We ran r2SCAN+rVV10 on Zr2I5Cl (space group Amm2) and found that its energy above hull is 10 meV/atom, its cohesive energy is 3.84 eV/atom, its density is 4.76 g/cm³ and its formation energy with spin-orbit coupling is -1.256 eV/atom. We ran DFT (r2SCAN) on AcPaNi2Si2 (space group P-3m1) and found that its states at the Fermi level is 0.31 per eV per atom. When the calcium platinum copper phosphide Ca2Pt7CuP3 (space group I-4m2) is calculated with DFT (r2SCAN), the interband ε2 (0.5 eV) is 52, the interband ε2 (0.75 eV) is 49, the interband ε2 (1 eV) is 49, the interband ε2 (1.25 eV) is 39, the interband ε2 (1.5 eV) is 27 and the interband ε2 (2 eV) is 20. We ran SevenNet-0 (machine-learned potential) on LiNaBi2Ti4O12 (space group Amm2) and found that its lowest optical phonon at the zone centre (negative if imaginary) is -55.46 cm⁻¹. When the indium molybdenum oxide In3MoO6 (space group R3) is calculated with HSEsol, the computed band gap is 0.75 eV. We ran DFT (r2SCAN) on the calcium iron cobalt arsenide CaFeCoAs2 (space group I-4m2) and found that its largest spin moment within a sphere is 2.48 μB. We ran rev-vdW-DF2 on KHCl2 (space group P21/m) and found that its hole mass (harmonic mean over directions) is 2.118 m_e, its shear modulus (Hill average) is 5.45 GPa, its Young's modulus (Hill average) is 13.75 GPa and its Poisson's ratio (Hill average) is 0.261. When crystalline Nb3ZrN4 on Al2O3, with 4.5 O/nm² at the interface is calculated with r2SCAN with HSE06 band edges (remark: a learned potential made the glass; doubtful), the hole barrier is 3.493 eV. We ran DFT (r2SCAN) on Zr2TiPd4P4 (space group Pm) and found that its elastic constant (C44) is 77.2 GPa, its elastic constant (C55) is 62.4 GPa, its elastic constant (C66) is 85.4 GPa, its elastic constant (C15) is 7.3 GPa, its elastic constant (C25) is -7.8 GPa and its elastic constant (C35) is 8.6 GPa. We ran r2SCAN+rVV10 on CaHAsO4·2H2O (space group Cc) and found that its nearest neighbours (H–O) is 0.97 Å, its nearest neighbours (As–O) is 1.66 Å and its nearest neighbours (Ca–O) is 2.32 Å. We ran r2SCAN+rVV10 on the cesium rubidium sodium bromide CsRbNa2Br4 (space group P2/m) and found that its electron effective mass is 0.37 m_e. We ran DFT (r2SCAN) on the barium yttrium palladium oxide Ba4YPd3O12 (space group R-3m) and found that its states at the Fermi level per eV per atom of its element (Ba 5d) is 0.070, its states at the Fermi level per eV per atom of its element (Y 4d) is 0.021, its states at the Fermi level per eV per atom of its element (Pd 4d) is 0.86 and its states at the Fermi level per eV per atom of its element (O 2p) is 0.47. We ran DFT (r2SCAN) on VW3Cr2 intermetallic (space group P4/mmm) and found that its states at the Fermi level per eV per atom of its element (V 3d) is 0.88, its states at the Fermi level per eV per atom of its element (W 5d) is 0.28 and its states at the Fermi level per eV per atom of its element (Cr 3d) is 0.52. When the Cu_Zn defect (site 1 of 3) in cadmium zinc telluride CdZnTe2 (space group P1) (1 out of 6) is calculated with PET-OMat-S (machine-learned potential), the substitution energy is 0.96 eV. When C14H14MnN2O5S2 (space group C2/c) is calculated with r2SCAN+rVV10, the highest phonon frequency is 3546 cm-1, the highest longitudinal phonon frequency at gamma is 3546 cm-1, the mean phonon frequency is 1046 cm-1, the Debye temperature of the mean phonon frequency is 2006 K, the widest phonon gap is 1333 cm-1 and the zero point energy is 194.5 meV/atom. When Al3BC3 (space group P63/mmc) is calculated with derived from diffusion Monte Carlo on cohesion (with LDA's fixed nodes) and from the RPA on formation and cohesion (on r2SCAN's orbitals), the shortfall of the RPA's cohesive energy is 0.37 eV per atom. We ran SevenNet-l3i5 (machine-learned potential) on BaMgCu2 intermetallic (space group R3m) and found that its lowest optical phonon at the zone centre (negative if imaginary) is 59.21 cm⁻¹. We ran r2SCAN+U on the sodium zinc cobalt fluoride Na2ZnCoF7 (space group Imma) and found that its electron density of states mass is 21 m_e, its effective density of conduction states at 300 K is 2.4e+21 per cm³, its distance to the next conduction band of its spin is 0.00 eV, its hole mass is 2.6 m_e, its hole density of states mass is 3.3 m_e and its effective density of valence states at 300 K is 1.5e+20 per cm³. We ran PET-OMAD-S (machine-learned potential) on a sheet of Ge2S3Te (-1.6% biaxial strain in its plane) and found that its energy relative to the unstrained cell is 5.953 meV/atom and its mean in-plane stress, positive in tension is -1.779 N/m. We ran hybrid DFT (HSE06) on the C_O defect in amorphous zirconium-aluminum-oxygen (18.2 at.% Zr, 18.2 at.% Al and 63.6 at.% O) (remark: this method missed its lab check; a learned potential made the glass) and found that its standard deviation over sites of the vertical level above valence band (charge +2 to +1) is 0.22 eV, its standard deviation over sites of the vertical level above valence band (charge +1 to +2) is 0.43 eV, its standard deviation over sites of the vertical level above valence band (charge +1 to 0) is 0.62 eV, its standard deviation over sites of the vertical level above valence band (charge 0 to +1) is 0.40 eV, its standard deviation over sites of the vertical level above valence band (charge -1 to 0) is 0.29 eV and its standard deviation over sites of the vertical level above valence band (charge -1 to -2) is 0.53 eV. When the palladium phosphide Pd5P (space group Cmme) is calculated with MACE-MPA-0 (machine-learned potential), the lowest optical phonon at the zone centre (negative if imaginary) is -152.2 cm⁻¹. We ran r2SCAN+rVV10 on a-Zr0.91Ta0.09Ox (remark: a learned potential made the glass) and found that its mean Born charge (O) is -2.59 e, its mean Born charge (Ta) is 6.03 e and its mean Born charge (Zr) is 5.25 e. In the lab, ZnSnAs2 (I-42d) shows a band gap of 0.59 eV (single crystal). We ran HSE06 with spin-orbit coupling on chalcopyrite ZnSnAs2 (space group I-42d) (based on the r²SCAN-rVV10 crystal structure) and found that its computed band gap is 0.64 eV. We ran hybrid DFT (HSE06) on the strontium gold selenide SrAu2Se2 (space group I41/amd) and found that its computed band gap is 2.41 eV. We ran DFT (r2SCAN) on Zr2TaAl intermetallic (space group Pmmm) and found that its colour CIELAB (L*) is 80, its colour CIELAB (a*) is 1, its colour CIELAB (b*) is 0.00 and its colour CIELAB (C*) is 1. We ran DFT (r2SCAN) on Ni5In intermetallic (space group P-62m) (keeping the Cu5In lattice) (remark: doubtful: the result may have an error that comes from the set-up or the analysis) and found that its lowest optical phonon at the zone centre (negative if imaginary) is -207.6 cm⁻¹. When the thallium manganese uranium selenide Tl2MnUSe4 (space group P2/m) is calculated with r2SCAN+rVV10, the computed band gap is 0.00 eV. When BiCmBr6 (space group C2) is calculated with r2SCAN+rVV10, the computed band gap with spin-orbit coupling is 2.65 eV. When Ti3Ni2Rh intermetallic (space group P2/m) is calculated with DFT (r2SCAN), the interband ε2 (3 eV) is 22 and the interband ε2 (5 eV) is 12. When NaNbSeS (space group P63mc) is calculated with DFT (r2SCAN), the energy above hull is 7 meV/atom, the cohesive energy is 4.55 eV/atom and the density is 4.93 g/cm³. We ran DFT (r2SCAN) on the titanium tungsten boride TiWB2 (space group I41md) and found that its density is 10.27 g/cm³, its cohesive energy is 7.07 eV/atom and its states at Fermi level is 0.21 per eV per atom. Experimentally, unstrained ZnS (4H, P63mc) has a band gap of 3.85 eV. We ran evGW@r2SCAN on 4H-ZnS ((11-20) in-plane biaxial strain of +0.5%) and found that its computed smallest direct gap is 3.931 eV and its median energy of the optical transitions is 8.148 eV.